Simulation summary

Sc6RhSb2 (space group P-62m); r2SCAN meta-GGA; cell volume per atom: 22.4 Å3/atom
Ba2CuAu (space group P63/mmc), -1.5% uniaxial strain along [1-100]; CHGNet 0.3.0 (machine-learned potential); cell volume per atom: 38.3 Å3/atom
CaVZnF6 (space group P312), (0001)-plane biaxial strain: +2.4%; r2SCAN meta-GGA; cell volume per atom: 13.3 Å3/atom
MgAl4O7 (space group C2/c); r2SCAN meta-GGA; cell volume per atom: 11.3 Å3/atom
Nb3CuB3 (space group Cmcm); r2SCAN meta-GGA; cell volume per atom: 11.4 Å3/atom
ordered Hf0.5Zr0.5B2 (space group P6/mmm), m/n superlattice, m = 1, n = 1; r2SCAN meta-GGA; cell volume per atom: 10.1 Å3/atom
CaCdPH (space group P63mc); r2SCAN meta-GGA; cell volume per atom: 19.1 Å3/atom
Sc5As4S (space group I4/mmm); PET-OMat-S (machine-learned potential); cell volume per atom: 20.1 Å3/atom
Cs2SrInSb2 (space group Ibam); r2SCAN+rVV10; cell volume per atom: 42.3 Å3/atom
CuNb3O8 (space group P21/c); B3LYP; cell volume per atom: 12.2 Å3/atom [experiment: volume = 11.67 Å³/atom (diffraction)]
Cu4As (space group I4/m), uniaxially strained by -1.2% along [110]; r2SCAN+D3(BJ); cell volume per atom: 12.2 Å3/atom
Ag5Cu3 (space group I4mm); PET-OMAD-S (machine-learned potential); cell volume per atom: 14.7 Å3/atom
Mg4InO4N (space group I4/m); HSE06 hybrid DFT; cell volume per atom: 10.1 Å3/atom
TiCo2Pt (space group P4/mmm), -1.5% biaxial strain in the (001) plane; DFT (PBEsol) (remark: doubtful: the cell isn't fully relaxed); cell volume per atom: 12.2 Å3/atom
Cu2Al6O5(BO3)4 (space group Cm); r2SCAN+U; cell volume per atom: 10.9 Å3/atom
CsAgBrCl (space group P4/nmm); r2SCAN+rVV10; cell volume per atom: 33.1 Å3/atom